Simulation summary

| formula | space group | case | theory | remark | result | experimental value |
|---|---|---|---|---|---|---|
| La$_{2}$NiPd$_{4}$Sb$_{3}$ | P-4m2, no. 115 | - | r2SCAN meta-GGA | - | n(Pd 4d) per atom summed over filled states 9.3; occupied Pd 4d band center relative to the Fermi level -3.40 eV; n(Sb 5s) per atom summed over filled states 1.5; occupied Sb 5s band center relative to the Fermi level -10.09 eV; n(Sb 5p) per atom summed over filled states 3.5; occupied Sb 5p band center relative to the Fermi level -3.45 eV | - |
| 1T-palladium disulfide | P-3m1, no. 164 | - | r2SCAN+rVV10 | - | mean atomic volume 18 A^3/atom | PdS2 (Pbca): volume 18.99 Å³/atom (diffraction) |
| AuClF | P-1, no. 2 | - | r2SCAN+rVV10 | - | distance between the nearest gold and fluorine atoms 1.94 Å; distance between the nearest gold and chlorine atoms 2.28 Å | - |
| CdSc$_{2}$Zr | P4/mmm, no. 123 | +2.25% biaxial strain in the (001) plane | r2SCAN meta-GGA | - | calculated E$_{g}$ 0.0 eV | - |
| YMgRh$_{4}$Al$_{2}$ | P4/mmm, no. 123 | - | r2SCAN meta-GGA | - | principal EFG component V$_{zz}$ at the Rh site -2.44 ×10²¹ V/m²; (V$_{xx}$ − V$_{yy}$)/V$_{zz}$ at the Rh site 0.19 | - |
| TiGa$_{2}$Sn$_{2}$ | Fmmm, no. 69 | - | r2SCAN meta-GGA | - | magnetization M 0.0 Bohr magnetons per atom | - |
| lanthanum tantalate | I4$_{1}$/a, no. 88 | - | r2SCAN meta-GGA | - | energy above the hull (EAH) 13 meV per atom; atomization energy per atom 7.38 eV per atom; theoretical density 7.51 g/cm^3; SOC-corrected formation energy -3.506 eV per atom | - |
| CaYCuSi$_{3}$ | Fmmm, no. 69 | - | r2SCAN meta-GGA | - | interband contribution to ε$_{2}$ at 0.5 eV 26; interband contribution to ε$_{2}$ at 0.75 eV 17; interband contribution to ε$_{2}$ at 1 eV 13; interband contribution to ε$_{2}$ at 1.25 eV 9.7; interband contribution to ε$_{2}$ at 1.5 eV 14; interband contribution to ε$_{2}$ at 2 eV 17 | - |
| Y3Cu3Sb4 | I-43d | Sb vacancy, in the growth that favours it most | r2SCAN with HSE06 band edges | - | defect formation energy at the valence band maximum (q = +2) 2.64 eV; defect formation energy at the valence band maximum (q = +1) 2.58 eV; defect formation energy at the valence band maximum (q = 0) 2.67 eV; defect formation energy at the valence band maximum (q = -1) 2.94 eV; defect formation energy at the valence band maximum (q = -2) 3.90 eV; defect formation energy at the valence band maximum (q = -3) 5.03 eV | - |
| BiGaS$_{3}$ | Ama2, no. 40 | - | r2SCAN+rVV10 | without LO-TO splitting | highest Γ-point phonon frequency 376 1/cm | - |
| θ-TaN | P-6m2 | - | r2SCAN meta-GGA | - | specific heat capacity at 300 K 0.192 kJ/(kg K) | - |
| Ca$_{2}$Zr$_{3}$O$_{8}$ | C2/m, no. 12 | Li dopant on a Ca site, in the growth that favours it most | r2SCAN with HSE06 band edges | further charges may be stable | defect formation energy at the valence band maximum (q = +1) 2.75 eV; defect formation energy at the valence band maximum (q = 0) 2.37 eV; defect formation energy at the valence band maximum (q = -1) 3.58 eV | - |
| amorphous Hf72La17Ti11 oxide | - | - | r2SCAN with HSE06's shift | a learned potential made the glass | calculated Tauc-plot optical bandgap 4.423 eV; n at 633 nm 2.103 | - |
| Ba2Zn3 | R-3m | - | r2SCAN meta-GGA | - | mean atomic volume 33 A^3/atom | - |
| ordered InSe$_{0.75}$S$_{0.25}$ | P6$_{3}$mc, no. 186 | - | r2SCAN+rVV10 | - | lattice thermal conductivity κ$_{a}$ at 300 K from r2SCAN BTE calculations 11.09 W m-1 K-1; BTE-calculated b-direction phonon thermal conductivity κ$_{ph}$ at 300 K in r2SCAN 11.09 W m-1 K-1; c-axis κ$_{lat}$ at 300 K from first-principles Boltzmann transport (r²SCAN) 0.85 W m-1 K-1; MFP below which phonons contribute 50% of κ$_{lat}$ at 300 K (r²SCAN, BTE) 79.9 nm; isotopically pure average lattice thermal conductivity at 300 K (r2SCAN, BTE) 7.82 W m-1 K-1; r2SCAN BTE 4ph share of heat-carrying phonon scattering at T = 300 K 15.0 % | - |
| LiCu2BP2O8(OH)2 | C2/c | - | r2SCAN+U | - | Curie temperature (Tc) 4.5 K; mean-field estimate of the ordering temperature 6.3 K; Weiss constant θ 6.3 K; bandwidth of the spin-wave dispersion 5.8 meV; D$_{sw}$ 11 meV Å²; exchange stiffness A 0.05 pJ/m | - |
| C$_{11}$H$_{10}$N$_{2}$O$_{2}$S$_{2}$ | P-1, no. 2 | - | HSE06 hybrid DFT | - | calculated E$_{g}$ 3.3 eV | - |
| KGaGe | P63/mmc | on the lattice of KGaSi | PET-MAD-S 1.6+D3(BJ) (machine-learned potential) | - | lowest optical-branch frequency at the BZ center (negative for an imaginary mode) 47.92 1/cm | - |
| NaEuIrH$_{6}$ | F-43m, no. 216 | - | r2SCAN + spin-orbit coupling | - | Eu orbital moment for magnetization along the a axis -0.085 Bohr magnetons | - |
| Ra$_{2}$H$_{2}$Te | I4/mmm, no. 139 | - | r2SCAN+rVV10 | - | average Ra vibrational frequency ω$_{av}$ 63 1/cm; average H vibrational frequency ω$_{av}$ 751 1/cm; average Te vibrational frequency ω$_{av}$ 76 1/cm | - |
| Y6Se3S2 | C2/m | - | r2SCAN meta-GGA | - | n(Y 4d) per atom summed over filled states 2.2; n(Se 4p) per atom summed over filled states 4.6; occupied Se 4p band center relative to the Fermi level -5.04 eV; n(S 3p) per atom summed over filled states 4.6; occupied S 3p band center relative to the Fermi level -5.62 eV | - |
| C15H10BrFO3S | P-1 | - | r2SCAN+rVV10 | - | electron effective mass at 17° from the b axis 3.8 m₀; electron effective mass at 10° from the a axis 7.5 m₀; effective electron mass at 9° to the ab-plane normal 27 m₀ | - |
| C4H8I4Sn | P-421c | at 6 GPa | r2SCAN+D3(BJ)-ATM+SOC | - | mean atomic volume 15 A^3/atom | C4H8I4Sn (P-421c) at ambient pressure: volume 19.25 Å³/atom (298 K, diffraction) |
| YSbO$_{4}$ | P2$_{1}$/c, no. 14 | - | DFT (PBEsol) | - | transverse elastic wave velocity in the polycrystal 3.611 km/s; Debye characteristic temperature from elastic data 510.1 K | - |
| YBi2Cu3O6 | C2/m | - | r2SCAN-L | doubtful: it includes the strain energy of another functional's geometry | formation energy -1.5 eV per atom | - |
| La8Bi3SbTe4 | R-3m | - | r2SCAN+rVV10 | - | Te 5s projected DOS at the Fermi level (states/eV per Te atom) 0.004; Te 5p projected DOS at the Fermi level (states/eV per Te atom) 0.060 | - |
| TaTe$_{5}$ | Cmcm, no. 63 | - | r2SCAN+rVV10 | - | formation energy -0.2 eV per atom | - |
| Sr$_{2}$MnO$_{3}$ | Immm, no. 71 | +1% uniaxial strain along [010] | HSE06 hybrid DFT | - | near-Fermi-level density of states (DOS, window half-width ≈ 0.2 eV) 0.078 states/eV per atom; spin polarization near E$_{F}$ -3.94 %; strain energy per atom 0.862 meV per atom; uniaxial tensile stress (negative in compression) 1.884 GPa | - |
| Nb$_{2}$Ru$_{3}$Sn$_{2}$ | R3m, no. 160 | - | r2SCAN + spin-orbit coupling | - | magnitude of the valence-band spin splitting 16 meV; spin-splitting parameter α of the valence band 0.24 eV Å; CB spin splitting 0.00 meV | - |
| Cd$_{3}$In$_{3}$P$_{3}$SeS$_{2}$ | Cm, no. 8 | - | HISS | - | mean atomic volume 26 A^3/atom | - |
| La$_{3}$CuO$_{2}$S$_{3}$ | Pnma, no. 62 | S vacancy, site 4c at 0.28 0.25 0.71, in the growth that favours it most | r2SCAN with HSE06 band edges | - | defect formation energy E^f for a mid-gap Fermi level 1.80 eV | - |
| NiAs-type SnCu | - | +1% biaxial strain in the (0001) plane | HSE06 hybrid DFT | - | mean atomic volume 19 A^3/atom | unstrained SnCu (P63/mmc): volume 19.33 Å³/atom (diffraction) |